First-principles data

## alpha-NbO$_2$ (No. 88)
DFT (PBEsol) results
isotropic shear modulus: 83.2 GPa
isotropic Young's modulus: 223 GPa
isotropic Poisson's ratio: 0.337
elastic constant C11: 361 GPa
elastic constant C12: 112 GPa
elastic constant C13: 181 GPa
experiment: shear modulus = 97.7 GPa (tetragonal, 298 K, Hill average from single-crystal constants, ultrasonic pulse), Poisson's ratio = 0.319 (tetragonal, 296 K, Hill average from single-crystal constants, ultrasonic pulse), C11 = 433 GPa (low-temperature phase (distorted rutile), at low temperature), C12 = 93 GPa (low-temperature phase (distorted rutile), at low temperature), C13 = 171 GPa (single crystal, 293 K)

## corundum (Al$_2$O$_3$)
r2SCAN+rVV10 results
isotropic shear modulus: 167 GPa
isotropic Young's modulus: 412 GPa
isotropic Poisson's ratio: 0.235
elastic constant C11: 504 GPa
elastic constant C12: 165 GPa
elastic constant C13: 123 GPa
experiment: shear modulus = 163 GPa (ceramic, pore-free), Young's modulus = 380 GPa (corundum, synthetic), Poisson's ratio = 0.27 (hexagonal, single crystal), C11 = 497.5 GPa, C12 = 163 GPa (sapphire, single crystal), C13 = 114 GPa (sapphire, single crystal)

## ulexite (NaCaB$_5$O$_6$(OH)$_6$·5H$_2$O)
r2SCAN+rVV10 results
isotropic shear modulus: 19.7 GPa
isotropic Young's modulus: 51.4 GPa
isotropic Poisson's ratio: 0.305
elastic constant C11: 89.2 GPa
elastic constant C12: 22.4 GPa
elastic constant C13: 24.5 GPa

## tetragonal LiYF$_4$
DFT (LDA) results
isotropic shear modulus: 33.6 GPa
isotropic Young's modulus: 90.4 GPa
isotropic Poisson's ratio: 0.344
elastic constant C11: 135 GPa
elastic constant C12: 65.7 GPa
elastic constant C13: 74.6 GPa
experiment: shear modulus = 35 GPa (Voigt average of ultrasonic elastic constants), Young's modulus = 75 GPa (tetragonal, single crystal, 300 K), Poisson's ratio = 0.33 (laser rod material), C11 = 121 GPa (single crystal), C12 = 60.9 GPa (single crystal), C13 = 52.6 GPa (ultrasonic)

## δ-WC
r2SCAN+D4 results
isotropic shear modulus: 301 GPa
isotropic Young's modulus: 725 GPa
isotropic Poisson's ratio: 0.205
elastic constant C11: 747 GPa
elastic constant C12: 246 GPa
elastic constant C13: 177 GPa
experiment: shear modulus = 282 GPa (hexagonal), Young's modulus = 720 GPa (298 K), Poisson's ratio = 0.21 (ceramic, typical value), C11 = 720 GPa (single crystal), C12 = 254 GPa (single crystal), C13 = 267 GPa (single crystal)

## Mn3O4 (I41/amd)
optB86b-vdW results
isotropic shear modulus: 41.2 GPa
isotropic Young's modulus: 112 GPa
isotropic Poisson's ratio: 0.358
elastic constant C11: 239 GPa
elastic constant C12: 93.0 GPa
elastic constant C13: 99.3 GPa

## AlB2-type VB$_2$
revPBE results
isotropic shear modulus: 235 GPa
isotropic Young's modulus: 549 GPa
isotropic Poisson's ratio: 0.168
elastic constant C11: 665 GPa
elastic constant C12: 116 GPa
elastic constant C13: 119 GPa
experiment: Young's modulus = 510 GPa

## rutile TiO$_2$
PBE+D3 results
isotropic shear modulus: 109 GPa
isotropic Young's modulus: 281 GPa
isotropic Poisson's ratio: 0.288
elastic constant C11: 268 GPa
elastic constant C12: 191 GPa
elastic constant C13: 155 GPa
experiment: shear modulus = 111.5 GPa (polycrystal, 298 K, density 4250 kg/m3, read from graph), Young's modulus = 283 GPa (rutile, ceramic), Poisson's ratio = 0.28 (296 K, purity 99.6%, sample density 4.01 g/cm3), C11 = 273 GPa (rutile, single crystal, 293 K), C12 = 176 GPa (rutile, single crystal, 293 K), C13 = 150 GPa (rutile)

## Bi2Ge3O9 (P63/m)
revTPSS results
isotropic shear modulus: 31.0 GPa
isotropic Young's modulus: 75.3 GPa
isotropic Poisson's ratio: 0.214
elastic constant C11: 98.2 GPa
elastic constant C12: 14.2 GPa
elastic constant C13: 25.2 GPa

## CdSiP$_2$ chalcopyrite
DFT (r2SCAN) results
isotropic shear modulus: 42.9 GPa
isotropic Young's modulus: 110 GPa
elastic constant C11: 128 GPa
elastic constant C12: 59.0 GPa
elastic constant C13: 67.1 GPa
elastic constant C33: 111 GPa